At the PET-OMAD-S (machine-learned potential) level, SrS3 (P-421m) shows an energy of formation of -1.10 eV/atom. According to r²SCAN+rVV10, amorphous Hf64Si20Zr16 oxynitride with 12% N (remark: a learned potential made the glass; this method failed its lab check; its conductivities tend to be low) has a Allen-Feldman thermal conductivity (600 K) of 0.900 W/(m K). At the r²SCAN shifted to the HSE06 gap level, Ba(O2)F (Cm) shows a refractive index at long wavelengths of 1.70, an electronic permittivity of 2.88, a refractive index at 589 nm of 1.88, a birefringence at long wavelengths of 0.238, a birefringence at 589 nm of 0.443 and an onset of direct absorption at 1 per μm of 2.22 eV. According to PBE0, a S atom occupying an O lattice site (S_O) in cubic In2O3 has a metastable transition level above valence band (+2/+1) of 2.46 eV and a metastable transition level above valence band (+1/0) of 1.38 eV. At the r²SCAN+rVV10 level, PrMg(100) [Pm-3m] grown on BeSe(110) [F-43m] shows a shortest distance across of 2.81 Å and an interface dipole of -1.46 eV. According to r²SCAN+rVV10, Dy5Bi3 (Pnma) has a volume of 28.7 Å³/atom. At the revPBE+D3 level, monoclinic GaTe (C2/m) (remark: without LO-TO splitting) shows a top optical phonon of 282 cm-1. In experiments on it, the highest zone-centre phonon is 284 cm⁻¹ (Raman scattering). At the PBEsol level, Cs2Cd2SbBi (P4mm) (remark: without LO-TO splitting) shows a top optical phonon of 130 cm-1. At the r²SCAN shifted to the HSE06 gap level, BaZnP2O7 (P-1) shows an onset of direct absorption at 1 per μm of 7.29 eV, a calculated onset above band gap of 0.78 eV, an onset of direct absorption at 10 per μm of 8.02 eV, a direct absorption at 589 nm of 0.00 per μm and an efficiency of an ideal solar cell 0.5 μm thick by direct absorption of 0.0 %. According to r2SCAN, CsThReN4 (P21/m) has a nearest neighbours (Re–N) of 1.78 Å, a nearest neighbours (Th–N) of 2.39 Å and a nearest neighbours (Cs–N) of 3.11 Å. At the r2SCAN level, Ag2BeSiSe4 (I-4) shows a strongest infrared line of 467 cm-1, a strongest infrared line's intensity of 887 km/mol, a total infrared intensity of 2546 km/mol and a highest polar longitudinal frequency of 489 cm-1. According to r2SCAN, Ac2(CN2)S2 (C2/m) (T/K = 300) has a lattice thermal conductivity (a) of 7.6 W/(m K), a lattice thermal conductivity (b) of 6.3 W/(m K) and a lattice thermal conductivity (c) of 6.3 W/(m K). According to r2SCAN, Co3Si (Fm-3m) has a density of states within about 0.2 eV of the Fermi level of 0.691 states/eV per atom, a mean Fermi velocity of 3.650 10⁵ m/s, a spin polarisation near the Fermi level of -52.29 % and a largest spin moment on one atom of 1.777 μB. At the r2SCAN level, BaMg(SeO4)2 (R-3) shows a quadrupole coupling size (Mg) of 0.786 MHz, a highest NQR line (Mg) of 0.236 MHz, a field gradient Vzz (Se) of -0.66 ×10²¹ V/m² and a field gradient's asymmetry (Se) of 0.00. According to HSE06, ordered W0.25Mo0.75N (P3m1) has a bulk modulus of 297 GPa. According to r2SCAN, MgAl8 (I4/mmm) has a plasma frequency of 10.20 eV, a rms Fermi velocity of 13.5 ×10⁵ m/s, a resistivity times mean free path of 6.77 ×10⁻¹⁶ Ω m², a lowest plasma frequency of 10.13 eV, a highest plasma frequency of 10.34 eV and a resistivity times mean free path along best axis of 6.46 ×10⁻¹⁶ Ω m². According to PET-MAD-S 1.6 (machine-learned potential), HfTiCSi (Pmn21) (remark: doubtful: it relaxed to a cell whose proportions differ from the given one's by over 8%) has a lowest optical phonon at the zone centre (negative if imaginary) of 97.02 cm⁻¹. At the HSE06+SOC level, conduction electrons in Cu2CdSiTe2Se2 (Fmm2) shows a Seebeck coefficient at 900 K (doping 1e+18 per cm³) of -492 μV/K, a Seebeck coefficient at 900 K (doping 1e+19 per cm³) of -300 μV/K and a Seebeck coefficient at 900 K (doping 1e+20 per cm³) of -134 μV/K. According to r²SCAN+rVV10, CaCrO4(110) [I41/amd] grown on ZnO(10-10) [P63mc] has a work of separation of 0.72 J/m², a shortest distance across of 1.99 Å and an interface dipole of -0.04 eV. At the PET-OMAD-S (machine-learned potential) level, ordered LaAs0.5Sb0.5 (Imma) shows a bulk modulus of 63 GPa. At the HSE12s level, PtPd2 (P-3m1) (+3% isotropic strain within the (0001) plane) shows a density of states within about 0.2 eV of the Fermi level of 1.082 states/eV per atom, a mean Fermi velocity of 4.288 10⁵ m/s, an energy relative to the unstrained cell of 18.17 meV/atom and a mean in-plane stress, positive in tension of 6.145 GPa. According to PBEsol, a H atom occupying a N lattice site (H_N) in MoN (P3m1) (on 1 of 18 sublattice sites) has a density of states within about 0.4 eV of the Fermi level of 0.480 states/eV per atom. According to HSE06+SOC, holes in Ba2BiSbS5 (Cmc21) has a Seebeck coefficient at 300 K (doping 1e+18 per cm³) of 401 μV/K, a Seebeck coefficient at 300 K (doping 1e+19 per cm³) of 326 μV/K, a Seebeck coefficient at 300 K (doping 1e+20 per cm³) of 132 μV/K and a Seebeck coefficient at 300 K (doping 1e+21 per cm³) of 11 μV/K. At the HSE06+SOC level, holes in GeO2 (Ama2) (remark: The holes are so heavy that they may hop rather than move in bands, which the calculation assumes) shows a Seebeck coefficient at 900 K (doping 1e+18 per cm³) of 923 μV/K, a Seebeck coefficient at 900 K (doping 1e+19 per cm³) of 725 μV/K, a Seebeck coefficient at 900 K (doping 1e+20 per cm³) of 527 μV/K and a Seebeck coefficient at 900 K (doping 1e+21 per cm³) of 329 μV/K.